La-Au-Al compound LaAuAl3 (I4mm); r2SCAN; shear modulus: 53.7 GPa; Young's modulus: 135 GPa; Poisson ratio: 0.26; density: 6.64 g/cm³; hydrostatic bulk modulus: 91.7 GPa; universal anisotropy index: 0.19
HfTi2NiPd3As4 (Pm); HSE06; theoretical band gap with spin-orbit coupling: 0.00 eV
potassium lithium cerium antimonide KLi2CeSb2 (P-3m1); r2SCAN+rVV10 shifted to the HSE06 gap; theoretical onset above band gap: 0.23 eV; onset of direct absorption at 10 per μm: 2.07 eV; direct absorption at 589 nm: 13 per μm; efficiency of an ideal solar cell 0.5 μm thick by direct absorption: 21.4 %
yttrium copper selenide YCuSe2 (P1); r2SCAN; mean Bader basin volume (Y): 15.0 Å³; mean Bader basin volume (Cu): 16.5 Å³; mean Bader basin volume (Se): 32.4 Å³
Ag3Cl5F (P-1); r2SCAN+rVV10; energy above hull: 44 meV/atom; cohesive energy: 2.54 eV/atom; density: 4.16 g/cm³
Na2UTeO7 (Ama2), n-type conduction; HSE06 + SOC (remark: The electrons are so heavy that they may hop rather than move in bands, which the calculation assumes); Seebeck coefficient at 300 K (doping 1e+18 per cm³): -747 μV/K; Seebeck coefficient at 300 K (doping 1e+19 per cm³): -548 μV/K; Seebeck coefficient at 300 K (doping 1e+20 per cm³): -349 μV/K; Seebeck coefficient at 300 K (doping 1e+21 per cm³): -146 μV/K
C20H14CuN10O14S4 (P-1); r2SCAN + SOC; orbital moments (spins along [−0.04 −0.55 1], Cu): 0.024 μB; orbital moments (spins along [1 −0.18 0.15], Cu): 0.025 μB
brucite Mg(OH)2 (P-3m1); r2SCAN+rVV10 shifted to the HSE06 gap; refractive index at 589 nm (across c): 1.56; refractive index at 589 nm (along c): 1.59 [experimental value: refractive index = 1.57 (at 514.5 nm, in the basal plane, immersion), refractive index = 1.58 (brucite, single crystal, at 589 nm, along c)]
Ba-Pd-Pt-In compound Ba2PdPt3In4 (P-4m2); r2SCAN; interband ε2 (3 eV): 7.9; interband ε2 (5 eV): 5.3
Ag-Al compound AgAl (Pmmn); r2SCAN; unscreened plasma energy of free electrons: 6.09 eV; least unscreened plasma energy over polarisations: 5.50 eV; plasmonic quality −ε1/ε2 at 633 nm: 0.43; sunlight absorbed by an opaque piece: 29 %; daylight through a 10 nm film: 13 %; mean interband ε2 from 800 to 2500 nm: 47
gallium nitride GaN; r2SCAN (remark: signs depend on the cell's orientation); piezoelectric stress coefficient (e15): -0.29 C/m²; piezoelectric stress coefficient (e31): -0.42 C/m²; piezoelectric stress coefficient (e33): 0.75 C/m² [experimental value: piezoelectric coefficient e15 = -0.3 C/m² (electromechanical coefficients), piezoelectric coefficient e31 = -0.55 C/m² (wurtzite), piezoelectric coefficient e33 = 0.65 C/m² (wurtzite)]
yttrium vanadium oxide Y2V2O7 (P-1), temp. 300 K; r2SCAN+U; frequency below which heat is carried (50%): 57 cm-1; frequency below which heat is carried (90%): 148 cm-1